DFT-PBEsol run on NaAgF6 (space group R-3m), at 1.5 GPa (remark: without LO-TO splitting) finished: highest-frequency Γ mode without LO–TO splitting = 618 cm-1
DFT-HSE06 run on monoclinic CuCr₃(PO₄)₄ (space group Pm) finished: highest Cr on-site moment magnitude within atom-centered spheres = 2.42 μB, highest Cu on-site moment magnitude within atom-centered spheres = 1.06 μB, highest O on-site moment magnitude within atom-centered spheres = 0.12 μB
DFT-r2SCAN run on TlAgNpS3 (space group Cmcm) finished: V/N = 25 Å³ per atom
DFT-r2SCAN run on orthorhombic Fe₂Pd₄Pt (space group Immm) finished: shortest Fe–Pd bond length = 2.63 Å, shortest Fe–Pt bond length = 2.65 Å, shortest Pd–Pt bond length = 2.67 Å
DFT-r2SCAN run on Sc4MgRh2Pd (space group R-3m) finished: CIE L* = 70, CIELAB a* = 2, color parameter b* = 9, CIELAB chroma C* = 9
DFT-r2SCAN run on tetragonal Ba₄In₂N (space group I4₁/amd) finished: shortest Ba–N bond length = 2.61 Å, closest In–In contact distance = 3.50 Å
r2SCAN+rVV10 run on triclinic In₂TaF₈ (space group P-1) finished: position of the reflectivity dip = 720 nm, reflectance at the local minimum of the reflection spectrum = 4 %
PET-MAD-S 1.6 (machine-learned potential) run on hexagonal Zr₂Al (space group P-62m) finished: lowest zone-center optical phonon frequency (negative if imaginary) = 106.9 cm-1
r2SCAN+SOC run on triclinic Na₆UMo₄O₁₈ (space group P-1) finished: r2SCAN E_g w/ SOC = 2.46 eV
DFT-r2SCAN run on cubic Ba₃SrNi (space group Pm-3m) finished: plasma energy ħω_p = 2.54 eV, root-mean-square Fermi velocity = 4.07 ×10⁵ m/s, product of electrical resistivity ρ and carrier mean free path λ = 32.0 ×10⁻¹⁶ Ω m²
r2SCAN+rVV10 run on BaCrP (space group P4/nmm) finished: E_exfol = 35.0 meV Å⁻², E_exf (no vdW term) = 26.0 meV Å⁻²
r2SCAN+rVV10 run on Pb2YInS5 (space group Cmc21) finished: electric field gradient V_zz at Y = 2.13 ×10²¹ V/m², EFG asymmetry (Y) = 0.79, electric field gradient V_zz at In = 10.9 ×10²¹ V/m², EFG asymmetry (In) = 0.93, absolute value of the nuclear quadrupole coupling constant of indium = 204 MHz, highest nuclear quadrupole resonance frequency of indium = 31.5 MHz
DFT-r2SCAN run on cubic YScIrCu (space group F-43m) finished: real relative permittivity (n² − k²) at 633 nm = -0.45, imaginary dielectric function ε_2(633 nm) = 12
DFT-HSE06 run on krieselite (Al₂GeO₄F₂) finished: theoretical E_g^dir = 6.47 eV, theoretical energy gap including spin-orbit interaction = 6.47 eV
HSE06+SOC run on hexagonal WSi2 (space group P6222) finished: undoped electrical conductivity over relaxation time along the a axis at 300 K = 0.0011 ×10¹⁸ per Ω m s, undoped electrical conductivity over relaxation time along the a axis at 600 K = 0.16 ×10¹⁸ per Ω m s, undoped electrical conductivity over relaxation time along the a axis at 900 K = 1.2 ×10¹⁸ per Ω m s, undoped electrical conductivity over relaxation time along the c axis at 300 K = 0.0014 ×10¹⁸ per Ω m s, undoped electrical conductivity over relaxation time along the c axis at 600 K = 0.20 ×10¹⁸ per Ω m s, undoped electrical conductivity over relaxation time along the c axis at 900 K = 1.5 ×10¹⁸ per Ω m s
DFT-r2SCAN run on tetragonal MnFeGa (space group I4mm) finished: electric field gradient V_zz at Ga = -2.58 ×10²¹ V/m², EFG asymmetry (Ga) = 0.00, absolute value of the nuclear quadrupole coupling constant of gallium = 10.7 MHz, highest nuclear quadrupole resonance frequency of gallium = 5.33 MHz
DFT-r2SCAN run on hexagonal Co₃Pd (space group P-6m2) finished: slope of ln(magnetic moment) vs. ln(volume) = 0.47, B = 202 GPa
DFT-r2SCAN run on V7Co (space group Im-3m) finished: rigidity modulus = 26 GPa, elastic modulus (E) = 76 GPa
r2SCAN+rVV10 run on ZnInGaSe4 (space group I-4), (110) surface, ending in half a plane of InSe2 over Se, from the bulk band edges finished: surface ionization energy = 6.1 eV
DFT-r2SCAN run on monoclinic Ca₂AlVO₆ (space group C2/m) finished: hole polaron coupling constant (Froehlich alpha) = 2.77, hole polaron binding energy = 245 meV, m* (hole polaron) = 3.5 m0, average LO phonon energy = 85 meV
DFT-PBEsol run on cubic MgNbOsGa (space group F-43m) (remark: doubtful) finished: mean electronic dielectric constant ε_∞ = 27.95, orientationally averaged refractive index in the long-wavelength limit = 5.287
DFT-r2SCAN run on tetragonal Sc₁₇Ti₁₈N₃₆ (space group I-4m2) finished: formation energy = -2.0 eV/atom
DFT-r2SCAN run on monoclinic GaRuO₄ (space group P2₁/c) finished: rigidity modulus = 98 GPa, elastic modulus (E) = 256 GPa
DFT-r2SCAN run on cubic TiTa₃N₄ (space group Pm-3m) finished: V/N = 10 Å³ per atom
DFT-r2SCAN run on tetragonal Ti₄Pd₅Cu (space group P4/mmm) finished: DOS at E_F = 0.58 per eV per atom
DFT-r2SCAN run on tetragonal La₅Ru₂Sn (space group I4/mcm) finished: La 5d orbital occupancy per atom = 2.1, centroid of the occupied La 5d PDOS (E_F = 0) = -1.89 eV, La 4f orbital occupancy per atom = 0.2, centroid of the occupied La 4f PDOS (E_F = 0) = -1.48 eV, Ru 4d orbital occupancy per atom = 7.4, centroid of the occupied Ru 4d PDOS (E_F = 0) = -1.96 eV
r2SCAN and r2SCAN+rVV10 run on tetragonal Ba₄As₂O (space group I4mm) (remark: signs depend on the cell's orientation) finished: electrooptic constant r51 = 8.51 pm/V, electrooptic constant r33 = -5.63 pm/V, electrooptic constant r13 = 3.17 pm/V
r2SCAN+SOC run on monoclinic SrGeO₃ (space group C2/c) finished: r2SCAN E_g w/ SOC = 3.76 eV; vs experiment: SrGeO3 (cubic perovskite, Pm-3m): band gap 2.7 eV
r2SCAN+U run on K2Co(H2P2O7)2·2H2O (space group P-1) finished: largest phonon frequency in the Brillouin zone = 3458 cm-1, highest LO phonon frequency at Γ = 3458 cm-1, average phonon frequency = 772 cm-1, Debye temperature Θ_D based on the mean phonon frequency ⟨ω⟩ = 1481 K, largest phonon band gap = 865 cm-1, zero-point vibrational energy (ZPVE) = 143.6 meV per atom
r2SCAN+U run on triclinic MgV₅O₁₀ (space group P1) finished: magnetic moment = 0.4 μB per atom
TPSS run on cubic ZnPb₃Te₄ (space group P-43m) finished: formation energy = -0.2 eV/atom
r2SCAN+rVV10 run on monoclinic C₆H₆NNaO₃S (space group P2₁/c) finished: V/N = 10 Å³ per atom; vs experiment: volume 11.04 Å³/atom (298 K, diffraction)